DFT results

Calculations on an ultrathin sheet of rhombohedral WS<sub>2</sub> (2 monolayers) with PBE+D3(BJ) yield a cleaving energy of 0.57 J m⁻².
With rev-vdW-DF2, we obtain for ordered Sn<sub>0.5</sub>Ge<sub>0.5</sub>I<sub>2</sub> (space group Pmm2, #25) a crystallographic density D<sub>x</sub> of 4.97 g cm⁻³ and a decomposition energy (negative if stable) of 47 meV per atom.
Experiment gives NaH (Fm-3m) at ambient pressure a highest zone-centre phonon of 500.3 cm⁻¹ (powder, zone-centre TO phonon). Calculations on NaH (space group Fm-3m) (at 6 GPa) with GGA-PBEsol (remark: without LO-TO splitting) yield a top zone-centre optical mode of 698 cm^-1.
Calculations on WCrF<sub>6</sub> (space group R-3, #148) with r2SCAN meta-GGA yield a volume per atom of 12.7 A^3/atom.
Calculations on Ta<sub>2</sub>SrNa<sub>2</sub>O<sub>7</sub> (space group I4mm, #107) with r2SCAN meta-GGA yield a net spin moment of 0.00 μB per atom.
With r2SCAN+rVV10, we obtain for Zn<sub>2</sub>NH<sub>2</sub>Br<sub>3</sub> (space group Pc, #7) a lowest optical phonon frequency at Γ of 42 cm^-1, a frequency of the highest optical mode at the Γ point (LO–TO splitting included) of 3487 cm^-1 and a mean polar phonon frequency of 111 cm^-1.
Calculations on half-Heusler ZnLiP (uniaxial [111] strain of -2.25%, laterally clamped) with r2SCAN+rVV10 yield a ΔE vs. the undeformed cell of 3.976 meV per atom and a uniaxial normal stress (compression negative) of -3.708 GPa.
In the lab, Si (Fd-3m) shows a volume of 20.02 Å³/atom (diffraction). Calculations on diamond cubic Si (space group Fd-3m, #227) with PET-MAD-S 1.6 (machine-learned potential) yield a volume per atom of 20.2 A^3/atom.